When CaSr$_2$AsN [Imma, No. 74] is calculated with r2SCAN+rVV10, the D$_{calc}$ is 4.16 g cm⁻³, the formation energy ΔE$_{cp}$ relative to the most competing phases is 16 meV atom⁻¹ and the cohesive energy E$_c$ is 3.98 eV/atom.

We ran DFT (r2SCAN) on SnSc$_2$ [I4/mmm, No. 139] and found that its D$_{calc}$ is 4.81 g cm⁻³, its formation energy ΔE$_{cp}$ relative to the most competing phases is 37 meV atom⁻¹, its cohesive energy E$_c$ is 4.41 eV/atom and its density of states at the Fermi energy is 0.85 per eV per atom.

We ran r2SCAN+rVV10 on ordered Ta$_{0.5}$Nb$_{0.5}$C [R-3m, No. 166] and found that its D$_{calc}$ is 11.11 g cm⁻³, its formation energy ΔE$_{cp}$ relative to the most competing phases is 18 meV atom⁻¹, its cohesive energy E$_c$ is 8.33 eV/atom and its density of states at the Fermi energy is 0.33 per eV per atom.

As measured, YCo2Ge2 (I4/mmm) has a = 3.97, c = 10.06 Å (ThCr2Si2-type tetragonal, 300 K, powder x-ray diffraction). We ran DFT-PBEsol on YCo2Ge2 [I4/mmm] and found that its D$_{calc}$ is 7.670 g cm⁻³, its average nearest-neighbour interatomic distance is 2.451 Å, its unit-cell edge length a is 3.896 Å, its cell parameter along the c axis is 10.04 Å and its mean Y-site bond distance (CN = 16) is 3.108 Å.

We ran r2SCAN+rVV10 on AuRbPo [Pmma, No. 51] and found that its D$_{calc}$ is 7.34 g cm⁻³, its formation energy ΔE$_{cp}$ relative to the most competing phases is -7 meV atom⁻¹ and its cohesive energy E$_c$ is 2.97 eV/atom.

We ran DFT (r2SCAN) on Ga$_3$AuPd$_4$La$_2$ [P-4m2, No. 115] and found that its D$_{calc}$ is 9.26 g cm⁻³.

We ran r2SCAN+rVV10 on Zn$_{0.53}$Si$_{0.28}$W$_{0.19}$O$_{1.66}$ glass (remark: a learned potential made the glass) and found that its material density is 4.857 g cm⁻³, its elastic modulus is 62.511 GPa, its average coordination number of the cations is 4.315, its mean bond length ⟨d⟩ is 1.860 Å and its E$_{form}$ is -2.198 eV/atom.

We ran DFT (r2SCAN) on BiFe$_6$La$_{12}$ [Im-3, No. 204] and found that its D$_{calc}$ is 6.59 g cm⁻³.

When FeCrGe [P4/nmm, No. 129] (no spin) is calculated with DFT (r2SCAN), the D$_{calc}$ is 8.08 g cm⁻³, the cohesive energy E$_c$ is 3.63 eV/atom and the density of states at the Fermi energy is 1.576 per eV per atom.

When Cu2PS4 [I-42m] is calculated with DFT (r2SCAN), the D$_{calc}$ is 3.49 g cm⁻³.

We ran DFT (r2SCAN) on SnNiMg$_2$ [P6$_3$/mmc, No. 194] and found that its D$_{calc}$ is 5.17 g cm⁻³, its formation energy ΔE$_{cp}$ relative to the most competing phases is 31 meV atom⁻¹, its cohesive energy E$_c$ is 3.05 eV/atom and its density of states at the Fermi energy is 0.28 per eV per atom.

When AlSc$_6$Si$_2$ [Immm, No. 71] is calculated with DFT (r2SCAN), the D$_{calc}$ is 3.14 g cm⁻³.

When RuScSr$_2$O$_6$ [C2/m, No. 12] is calculated with DFT (r2SCAN), the D$_{calc}$ is 5.48 g cm⁻³, the formation energy ΔE$_{cp}$ relative to the most competing phases is -70 meV atom⁻¹ and the cohesive energy E$_c$ is 5.87 eV/atom.

When amorphous As34Ge26Se40 is calculated with r2SCAN+rVV10 (remark: a learned potential made the glass), the material density is 4.581 g cm⁻³, the elastic modulus is 24.660 GPa, the average CN is 2.850, the mean bond length ⟨d⟩ is 2.437 Å and the E$_{form}$ is -0.063 eV/atom.

We ran DFT (r2SCAN) on Cu$_8$Bi$_7$GeS$_{16}$ [Pm, No. 6] and found that its D$_{calc}$ is 6.14 g cm⁻³, its formation energy ΔE$_{cp}$ relative to the most competing phases is 29 meV atom⁻¹, its cohesive energy E$_c$ is 3.42 eV/atom and its density of states at the Fermi energy is 0.22 per eV per atom.

When Zn$_{0.52}$Si$_{0.3}$W$_{0.18}$O$_{1.66}$ glass is calculated with r2SCAN+rVV10 (remark: a learned potential made the glass), the material density is 4.76 g cm⁻³.